{"formula": "orthorhombic tridymite (SiO2)", "sg": "C2221", "case": "at 1.5 GPa", "xc": "Vashishta (force field)", "volume [Å³/atom]": 13.5, "experiment": "SiO2 (C2221) at ambient pressure: volume 15.08 Å³/atom (diffraction)"}
{"formula": "MnCuP₂O₇", "sg": "C2", "xc": "r2SCAN+U", "volume [Å³/atom]": 11.2}
{"formula": "ZnO", "sg": "P3m1", "case": "+3.6% (0001) biaxial strain", "xc": "rigid-ion Morse (force field)", "volume [Å³/atom]": 11.9, "experiment": "unstrained ZnO (P63mc): volume 11.90 Å³/atom (298 K, diffraction)"}
{"formula": "In2Ga4Bi", "sg": "P2/m", "xc": "r2SCAN", "volume [Å³/atom]": 23.2}
{"formula": "Sr2Mn12As7", "sg": "P-6", "xc": "r2SCAN", "volume [Å³/atom]": 17.5}
{"formula": "LiSi₂Sb₃", "sg": "Imm2", "xc": "r2SCAN-L", "volume [Å³/atom]": 27.9}
{"formula": "Cs₂RbOCl", "sg": "P4/mbm", "xc": "HSE06", "volume [Å³/atom]": 35.7}
{"formula": "Cu₂MgSiS₂TeSe", "sg": "P1", "xc": "PET-OMAD-S (machine-learned potential)", "volume [Å³/atom]": 21.0}
{"formula": "Ti₃Zr₃C₂N₄", "sg": "Pmm2", "case": "uniaxial strain ∥ [010]: +2.4%", "xc": "PBEsol", "volume [Å³/atom]": 11.0}
{"formula": "Hf5S3Se5Te2", "sg": "P3m1", "case": "+3% biaxial strain in the (0001) plane", "xc": "r2SCAN+D3(BJ)", "volume [Å³/atom]": 26.5}
{"formula": "Fe₁₂Zr₂As₇", "sg": "Pm", "xc": "r2SCAN", "volume [Å³/atom]": 14.2}
{"formula": "Zn₃Cd₂MgS₆", "sg": "P3m1", "xc": "PET-MAD-S 1.6 (machine-learned potential)", "volume [Å³/atom]": 22.0}
{"formula": "UCr₂O₆", "sg": "P3̄1m", "xc": "r2SCAN", "volume [Å³/atom]": 11.1, "experiment": "volume 11.07 Å³/atom (diffraction)"}
{"formula": "Sr₃C₁₄O₃", "sg": "P1̄", "xc": "r2SCAN+rVV10", "volume [Å³/atom]": 11.4}
{"formula": "Sc₂MgN", "sg": "P6₃/mmc", "xc": "PBEsol", "volume [Å³/atom]": 17.4}
{"formula": "Rb₃SbTe₄", "sg": "Pnma", "xc": "r2SCAN+rVV10", "volume [Å³/atom]": 43.2}
{"formula": "Ga₂MgSr₃", "sg": "P4/mmm", "xc": "r2SCAN", "volume [Å³/atom]": 31.5}
{"formula": "CrB-type YGe", "case": "uniaxial strain ∥ [100]: -1.2%", "xc": "PET-OMat-S (machine-learned potential)", "volume [Å³/atom]": 22.8}
{"formula": "ZnAgSc₂", "sg": "Fm3̄m", "xc": "r2SCAN", "volume [Å³/atom]": 19.3}
{"formula": "Mo₄Sr₂Si₃GeC₂", "sg": "I4mm", "xc": "BEEF-vdW", "volume [Å³/atom]": 16.9}
{"formula": "BiGdTe₃", "sg": "R3m", "xc": "r2SCAN+rVV10", "volume [Å³/atom]": 34.9}
{"formula": "h-Al₂Ti", "case": "+1.5% (100) biaxial strain", "xc": "EAM (force field)", "volume [Å³/atom]": 17.4, "experiment": "unstrained Al2Ti (Cmmm): volume 16.09 Å³/atom (diffraction)"}
{"formula": "In3SiO6", "sg": "Cmc21", "xc": "r2SCAN", "volume [Å³/atom]": 12.5}
{"formula": "Ga2Al2Te3Se3", "sg": "Cm", "xc": "rVV10", "volume [Å³/atom]": 27.0}